Task: estimate the DFT (r2SCAN) result for Ga2VPO8 in No. 81 (SL with (m, n) = (1, 1)).
Answer: volume per atom 16.6 Å³/atom

Task: estimate the DFT (r2SCAN) result for CuNb2O6 in P42/mnm.
Answer: volume per atom 11.4 Å³/atom
Experiment gives CuNb2O6 (Pbcn) a volume of 11.26 Å³/atom (diffraction).

Q: What does r2SCAN+rVV10 give for CaCdF4 in No. 141?
A: The volume per atom is 13.1 Å³/atom.

Q: What does DFT (PBEsol) give for In2AlGaSe4 in No. 5?
A: The volume per atom is 25.0 Å³/atom.

Task: estimate the PET-OMAD-S (machine-learned potential) result for OsTl2 in I4/mmm.
Answer: volume per atom 21.0 Å³/atom

Task: estimate the DFT (r2SCAN) result for Hg2As3P in Pc.
Answer: volume per atom 26.3 Å³/atom

Task: estimate the optB88-vdW result for K3Ta2SbO9 in P-3m1.
Answer: volume per atom 12.9 Å³/atom

Q: What does DFT (r2SCAN) give for TiCu4Ag in No. 216?
A: The volume per atom is 13.2 Å³/atom.

Task: estimate the DFT (PBEsol) result for FeCuIr4Al8 in No. 47.
Answer: volume per atom 14.5 Å³/atom

Task: estimate the optB86b-vdW result for YB6 in No. 221.
Answer: volume per atom 9.8 Å³/atom

Task: estimate the vdW-DF2 result for Mg3Zn2S3Se2 in No. 8.
Answer: volume per atom 24.3 Å³/atom

Q: What does r2SCAN+rVV10 give for LaTa2NbN6 in No. 14?
A: The volume per atom is 12.9 Å³/atom.

Task: estimate the DFT (r2SCAN) result for V2Ru5Ge in No. 55.
Answer: volume per atom 13.4 Å³/atom

Task: estimate the DFT (r2SCAN) result for a random alloy of SnO1.881S0.119 in P42/mnm.
Answer: volume per atom 12.6 Å³/atom

Task: estimate the DFT (LDA) result for Cs2ScInI4Br2 in No. 2.
Answer: volume per atom 39.2 Å³/atom

Q: What does DFT (r2SCAN) give for Sc2In2Al3Sb7 in No. 8?
A: The volume per atom is 25.7 Å³/atom.